DFT results

Calculations on TmOsB2 in Pnma with DFT (r2SCAN) yield a volume of 12 Å³/atom.
Calculations on orthorhombic GeSe (100)/hexagonal GaS (0001) with r2SCAN+rVV10 yield a work of separation of 0.272 J/m², a shortest distance across of 3.39 Å and an interface dipole of 0.0744 eV.
Calculations on InTi<sub>2</sub>V in P4/mmm with DFT (r2SCAN) yield a plasma frequency of 2.62 eV, a rms Fermi velocity of 2.60 ×10⁵ m/s, a resistivity times mean free path of 20.8 ×10⁻¹⁶ Ω m², a lowest plasma frequency of 1.14 eV, a highest plasma frequency of 3.10 eV and a resistivity times mean free path along best axis of 15.3 ×10⁻¹⁶ Ω m².
Calculations on SrCaGe2N4 in I-4 with DFT (r2SCAN) (remark: signs depend on the cell's orientation) yield an electrons' part of the Pockels coefficient (r63) of -1.33 pm/V, an electrons' part of the Pockels coefficient (r41) of -1.44 pm/V, an electrons' part of the Pockels coefficient (r51) of 0.05 pm/V and an electrons' part of the Pockels coefficient (r13) of 0.05 pm/V.
With r2SCAN+rVV10 shifted to the HSE06 gap, we obtain for C<sub>9</sub>H<sub>12</sub>N<sub>2</sub>O<sub>2</sub>S in P2<sub>1</sub> a refractive index at long wavelengths of 1.70, an electronic permittivity of 2.90, a refractive index at 589 nm of 1.73, a birefringence at long wavelengths of 0.107, a birefringence at 589 nm of 0.120 and a Abbe number of 33.
Calculations on Cs<sub>2</sub>Se in Pnma with r2SCAN+rVV10 yield a field gradient Vzz (Se) of 1.65 ×10²¹ V/m² and a field gradient's asymmetry (Se) of 0.59.
With DFT (r2SCAN), we obtain for 6H-F<sub>3</sub>RbZn an electrons per atom (filled shells, Rb 4p) of 6.0, a band centre from the valence band top (filled shells, Rb 4p) of -7.60 eV, an electrons per atom (filled shells, Zn 3d) of 10, a band centre from the valence band top (filled shells, Zn 3d) of -3.09 eV, an electrons per atom (filled shells, F 2p) of 5.8 and a band centre from the valence band top (filled shells, F 2p) of -2.29 eV.
With r2SCAN with HSE06 band edges, we obtain for a Cs<sub>K</sub> center in CsHoK<sub>2</sub>O<sub>8</sub>P<sub>2</sub> in P-3m1 (at the allowed chemical potentials that minimize its formation energy) a formation energy with Fermi level in mid gap of 0.18 eV.
Calculations on a F<sub>Se</sub> center in La<sub>4</sub>N<sub>2</sub>Se<sub>3</sub> in C2/c (Wyckoff 4e, x = 0, y = 0.4, z = 0.25) with hybrid DFT (HSE06) yield a transition level above valence band (+1/0) of 2.35 eV and a transition level below conduction band (+1/0) of 0.04 eV.
With r2SCAN+rVV10, we obtain for C12H10Dy2O16 in P-1 a bulk over shear modulus of 2.10, a longitudinal sound speed of 5.08 km/s, a transverse sound speed of 2.74 km/s, a mean sound speed of 3.06 km/s, a Debye temperature of 426 K and a minimum lattice thermal conductivity of 1.3 W/(m K).
With DFT (r2SCAN), we obtain for CsHSO4 in P21/c a static dielectric constant of 6.
Calculations on the (100) surface of FePtNi2 in I-4m2 (7.3 Å film) with hybrid DFT (HSE06) yield a calculated band gap of 0.0 eV.
Calculations on SrCaS2 in P4/nmm with hybrid DFT (HSE06) yield an electronic permittivity of 4.32, a refractive index of 2.08, a birefringence of 0.002, a reflectance below the gap of 0.123 and an electronic polarisability of 12.6 Å³ per formula unit.
With r2SCAN+rVV10, we obtain for Ca<sub>3</sub>La<sub>5</sub>Se<sub>8</sub> in R-3m a resistivity times mean free path along worst axis of 28.9 ×10⁻¹⁶ Ω m².
Calculations on As<sub>i</sub> diffusion in InP in F-43m (zinc-blende, charge state +1) with hybrid DFT (HSE06) (remark: The lowest form's or the saddle's largest moves, in the smaller cell and then in HSE06, add up to over 0.8 Å, so HSE06's value is less sure) yield a migration barrier (in all three dimensions) of 0.71 eV.
When unstrained HoAl2 (Fd-3m) is measured, the ordered moment is 8.6 μB (for Ho, polarized neutron diffraction). With DFT-PBEsol, we obtain for HoAl2 in Fd-3m (+3.6% uniaxial strain along [001]) (remark: not the ground state) a density of states within about 0.2 eV of the Fermi level of 1.713 states/eV per atom, a spin polarisation near the Fermi level of -61.39 %, a largest spin moment on one atom of 3.570 μB, an energy relative to the unstrained cell of -115.4 meV/atom and a uniaxial stress, positive in tension of 3.807 GPa.